Measurements on RhF3 (VF3 type, R-3c, hexagonal axes, Z = 6) yield a unit cell volume of 280 Å³.
By experiment, one obtains for K3Sb (Na3As type, P63/mmc, Z = 2) a unit cell volume of 336 Å³.
Measurements on KCuPO4 (Pbca, Z = 8, diffraction) yield a unit cell volume of 822 Å³.
By experiment, one obtains for Cs2TeMo3O12 (P63, 36 atoms per cell, 293 K, diffraction) a unit cell volume of 580 Å³.
By experiment, one obtains for Mn3SnC (cubic antiperovskite, Pm-3m, 5 atoms per cell, 300 K, powder XRD) a unit cell volume of 64 Å³.
Measurements on SiO2 (high-temperature quartz, P6222, 9 atoms per cell, high-temperature phase, above 573 C) yield a unit cell volume of 118 Å³.
By experiment, one obtains for Ag2SO3 (P21/c, Z = 4, diffraction) a unit cell volume of 353 Å³.
By experiment, one obtains for CuMgSb (cubic, F-43m, Z = 4) a unit cell volume of 234 Å³.
By experiment, one obtains for FeAgS2 (I-42d, 16 atoms per cell, diffraction) a unit cell volume of 321 Å³.
Measurements on Co(SbO2)2 (P42/mbc, Z = 4, 300 K, neutron powder diffraction) yield a unit cell volume of 427 Å³.
Measurements on N2H6Cl2 (cubic, Pa-3, Z = 4) yield a unit cell volume of 486 Å³.
By experiment, one obtains for Sr2I2O (Ibam, 20 atoms per cell, re-indexing of a published X-ray powder pattern) a unit cell volume of 628 Å³.
By experiment, one obtains for Sc7CoI12 (R-3, hexagonal axes, 60 atoms per cell, single crystal, single-crystal X-ray diffraction) a unit cell volume of 1940 Å³.
By experiment, one obtains for AlSb (zincblende, F-43m, 8 atoms per cell, 300 K) a unit cell volume of 231 Å³.
By experiment, one obtains for Co2Ge (NiAs type, P63/mmc, 6 atoms per cell) a unit cell volume of 67 Å³.
Measurements on CoSb3 (Im-3, 32 atoms per cell) yield a unit cell volume of 738 Å³.
By experiment, one obtains for Ta (P-421m, 30 atoms per cell, diffraction) a unit cell volume of 552 Å³.
Measurements on K2SiF6 (Fm-3m, Z = 4, 298 K, diffraction) yield a unit cell volume of 538 Å³.
Measurements on Cs2TcF6 (P-3m1, Z = 1, single crystal, 200 K, single-crystal X-ray diffraction) yield a unit cell volume of 168 Å³.
Measurements on CoNi2S4 (spinel, Fd-3m, 56 atoms per cell) yield a unit cell volume of 835 Å³.
Measurements on InSe (β, P63/mmc, 8 atoms per cell, exfoliated flakes, X-ray diffraction) yield a unit cell volume of 230 Å³.
By experiment, one obtains for K2MgCr2H4O10 (P-1, Z = 1, diffraction) a unit cell volume of 236 Å³.
By experiment, one obtains for Ca3Si2O7 (P21/c, Z = 4, diffraction) a unit cell volume of 641 Å³.
Measurements on HoClO (P4/nmm, 6 atoms per cell, diffraction) yield a unit cell volume of 100 Å³.
By experiment, one obtains for MoNi4 (tetragonal, I4/m, Z = 2, X-ray diffraction) a unit cell volume of 117 Å³.
Measurements on CdTe (wurtzite, P63mc, 4 atoms per cell, 298 K) yield a unit cell volume of 135 Å³.
Measurements on CsNpF6 (KOsF6 type, R-3, Z = 3, hexagonal axes) yield a unit cell volume of 467 Å³.
By experiment, one obtains for PtCu (L1_1 (rhombohedral, ordered), R-3m, hexagonal axes, 6 atoms per cell) a unit cell volume of 81 Å³.
Measurements on H10C2SO3 (P21/c, Z = 4, 175 K, diffraction) yield a unit cell volume of 616 Å³.
By experiment, one obtains for CuCl2 (C2/m, 6 atoms per cell, diffraction) a unit cell volume of 132 Å³.
By experiment, one obtains for CeRhZn (Pnma, 24 atoms per cell, single crystal, single-crystal X-ray diffraction) a unit cell volume of 476 Å³.
Measurements on Cs2NaDyCl6 (Fm-3m, Z = 4, X-ray powder diffraction) yield a unit cell volume of 1240 Å³.